First-principles data

At the evGW@r2SCAN level, cubic K2TeBr6 [Fm-3m] (-3% uniaxial strain along [001], other dimensions held) shows a computed bandgap of 3.58 eV. In experiments on unstrained K2TeBr6 (P21/c), the optical gap is 2.17 eV (optical).
According to r2SCAN, SmRuAsO [P4/nmm] has an abs(C$_{Q}$) for As of 45.7 MHz, a highest-frequency As NQR line of 22.8 MHz, an oxygen electric field gradient (V$_{zz}$) of 0.26 ×10²¹ V/m², an oxygen electric field gradient (EFG) asymmetry parameter of 0.00, an abs(C$_{Q}$) for O of 0.163 MHz and a highest-frequency O NQR line of 0.049 MHz.
At the r2SCAN+D3(BJ) level, CdSrBaB$_{2}$O$_{6}$ [Cm, #8] shows a minimum optical phonon frequency ω$_{min}$ at the Γ point (imaginary modes negative) of 94.67 cm^-1, an average high-frequency dielectric constant of 3.293 and an orientationally averaged refractive index in the long-wavelength limit of 1.815.
According to r2SCAN+rVV10, Cu2ScSb2O4Se2 [I4/mmm] has a reflectance dip wavelength of 500 nm and a R at the reflectance dip of 27 %.
According to r2SCAN, Ga$_{2}$Cu$_{2}$MgCa [P-3m1, #164] has a Cu 3d electron count per atom (filled states) of 9.7, an occupied Cu 3d band center relative to the Fermi level of -3.39 eV, a Ga 4s electron count per atom (filled states) of 1.5, an occupied Ga 4s band center relative to the Fermi level of -6.41 eV, a Ga 4p electron count per atom (filled states) of 3.1 and an occupied Ga 4p band center relative to the Fermi level of -2.51 eV.
At the r2SCAN+rVV10 level, C$_{8}$H$_{14}$O$_{12}$Zn [P-1, #2] shows a single-crystal elastic constant C11 of 38.2 GPa, a single-crystal elastic constant C12 of 15.4 GPa, a single-crystal elastic constant C13 of 22.7 GPa, a single-crystal elastic constant C22 of 32.1 GPa, a single-crystal elastic constant C23 of 28.7 GPa and a single-crystal elastic constant C33 of 88.7 GPa.
According to r2SCAN+rVV10, germanium-silicon-tellurium-selenium glass (28 at.% Ge, 17 at.% Si, 29 at.% Te and 26 at.% Se) (remark: a learned potential made the glass) has a material density of 4.529 g cm⁻³, a modulus of elasticity of 23.3 GPa, a mean coordination of 2.87, an avg. bond length of 2.514 Å and an energy of formation of -0.0897 eV per atom.
According to HSE06, Ga$_{5}$Au [P-62m, #189] (remark: doubtful: it relaxed to a cell whose proportions differ from the given one's by over 8%) has a minimum optical phonon frequency ω$_{min}$ at the Γ point (imaginary modes negative) of 15.18 cm^-1.
According to AM05, Pt$_{3}$Fe$_{2}$ [I4/mmm, #139] (on the lattice of Fe2Ni3) has a total magnetic moment per atom of 0.93 Bohr magnetons per atom.
According to HSE06, NaCuSO$_{4}$F [C2/c, #15] has a magnitude of the largest Cu magnetic moment within atomic spheres of 0.80 μB.
According to DD-r2SCANH, stannite-type CZGeS has a computed widest gap in the density of states around E$_{F}$ of 1.625 eV and a computed highest occupied to lowest unoccupied eigenvalue gap of 1.625 eV. When Cu2ZnGeS4 (I-42m) is measured, the band gap is 2.25 eV (stannite, 300 K, direct).
According to PBEsol, Ba$_{2}$P [Fm-3m, #225] has a B$_{0}$ of 33 GPa.
At the SCAN+rVV10 level, D022 VPt3 [I4/mmm] shows a formation energy from the elements of -0.62 eV per atom. Experiment gives it a formation enthalpy of -110 kJ/mol (direct synthesis calorimetry at 1473 K).
According to r2SCAN, Cu$_{6}$SbAs [I2$_{1}$3, #199] has a formation energy from the elements of 0.05 eV per atom.
At the HSEsol level, BiTaNa$_{2}$O$_{6}$ [R3, #146] (at 2 GPa) shows a computed smallest direct gap of 3.167 eV.
At the r2SCAN+rVV10 level, Cs2UO2Se2 [C2/m] shows an average phonon frequency of the Cs atoms of 63 cm^-1, an average phonon frequency of the U atoms of 131 cm^-1, an average phonon frequency of the O atoms of 395 cm^-1 and an average phonon frequency of the Se atoms of 119 cm^-1.
At the r2SCAN level, a Zn$_{2}$SrLi$_{2}$Si$_{2}$(0001) slab [R-3m, #166] shows a surface formation energy of 0.54 J/m^2.
According to r2SCAN+rVV10, a Ga$_{2}$TeSe$_{2}$(001) slab [Pmmn, #59] has a surface formation energy of 0.14 J/m^2.
At the r2SCAN level, BiSO$_{4}$F [C2/m, #12] shows a shear modulus μ of 16.8 GPa, a modulus of elasticity of 46.5 GPa, a Poisson's ratio of 0.39, a D$_{calc}$ of 5.24 g cm⁻³, a bulk modulus −V(∂P/∂V) of 66.1 GPa and a universal anisotropy index A^U of 22.
At the r2SCAN+rVV10 level, BaSb2F12 [P-1] shows a shear modulus μ of 17 GPa and a modulus of elasticity of 43 GPa.
At the LDA level, CuAu-ordered copper indium selenide (+1.5% biaxial strain in the (001) plane) shows a volume of 24.3 A^3/atom. Measurements on unstrained CuInSe2 (I-42d) find a volume of 24.26 Å³/atom (diffraction).
According to r2SCAN, AlZnAuCu [F-43m, #216] has a single-crystal elastic constant C11 of 144 GPa, a single-crystal elastic constant C12 of 138 GPa and a single-crystal elastic constant C44 of 76.8 GPa.
According to r2SCAN+rVV10 shifted to the HSE06 gap, C$_{9}$H$_{10}$F$_{6}$O$_{5}$ [P2$_{1}$, #4] has a refractive index extrapolated to infinite wavelength of 1.49, a high-frequency dielectric constant ε$_{∞}$ of 2.21, a RI at 589 nm of 1.49, a Δn (long-wavelength limit) of 0.035, a birefringence at 589 nm of 0.036 and an Abbe no. of 85.
According to HSE06, ZnGa4SnSi3O15 [P21/m] has a computed band gap including spin-orbit coupling of 4.15 eV, a D$_{calc}$ of 4.39 g cm⁻³ and a ΔE vs. competing phases of 67 meV per atom.
According to r2SCAN+SOC, holes in Cu3VTeS3 [R3m] (remark: The undoped crystal's own electrons and holes change the coefficient by 10 μV/K or more up to 10¹⁸ per cm³ at 900 K, and the second set's often at heavier doping and lower temperature too. Those values hang on the gap, and on giving electrons and holes the same relaxation time. r2SCAN usually makes a gap too narrow. HSE06 gives these bands a gap of 1.56 eV) has a Seebeck coefficient at 900 K and a carrier concentration of 1e+18 cm⁻³ of 457 μV/K, a Seebeck coefficient at 900 K and a carrier concentration of 1e+19 cm⁻³ of 459 μV/K, a Seebeck coefficient at 900 K and a carrier concentration of 1e+20 cm⁻³ of 283 μV/K and a Seebeck coefficient at 900 K and a carrier concentration of 1e+21 cm⁻³ of 136 μV/K.
At the r2SCAN level, Cu4Au3Al [P4/mmm] shows a D$_{calc}$ of 12.79 g cm⁻³, a ΔE vs. competing phases of 26 meV per atom, an atomization energy per atom of 3.81 eV per atom and a density of states at the Fermi level of 0.29 per eV per atom.
At the r2SCAN+DMFT at 600 K with a fixed double counting level, D019 InTi$_{3}$ [P6$_{3}$/mmc, #194] (double counting: fixed, bands: r2scan, kelvin: 600) shows a magnetic-ion contribution to the states at the poorer edge of the DMFT gap (0 if there is no gap or a wide band sets it) of 0.00 %.
At the HSE06+SOC level, electrons in Bi3O4F [R-3m] shows a Seebeck coefficient at 600 K and a carrier concentration of 1e+18 cm⁻³ of -725 μV/K, a Seebeck coefficient at 600 K and a carrier concentration of 1e+19 cm⁻³ of -527 μV/K, a Seebeck coefficient at 600 K and a carrier concentration of 1e+20 cm⁻³ of -330 μV/K and a Seebeck coefficient at 600 K and a carrier concentration of 1e+21 cm⁻³ of -142 μV/K.
At the HSE06 level, Mn$_{2}$TlRb$_{2}$Cl$_{7}$ [I4/mmm, #139] shows a magnitude of the largest Mn magnetic moment within atomic spheres of 4.44 μB.
According to MACE-MPA-0+D3(BJ) (machine-learned potential), In$_{8}$P$_{7}$As [Fmm2, #42] has a formation energy from the elements of -0.18 eV per atom.
At the HSE06+BSE level, HgMoO4 [C2/c] (+0.8% uniaxial strain along [100]) shows an E$_{B}$ of the lowest-lying direct exciton of 0.592 eV and a real part of the complex refractive index at 589 nm with excitonic effects of 2.399.
At the r2SCAN level, ZnLiRbH$_{4}$ [P2$_{1}$/m, #11] shows an energy above the convex hull of 17 meV per atom, an atomization energy per atom of 2.16 eV per atom and a D$_{calc}$ of 2.70 g cm⁻³.